Simulation summary

With DFT-HSE06, we obtain for monoclinic KSbS2 [#15] a computed bandgap energy of 2.21 eV. In experiments on KSbS2 (C2/c), the band gap is 1.67 eV (polycrystal, 300 K, database entry flagged as not calculated).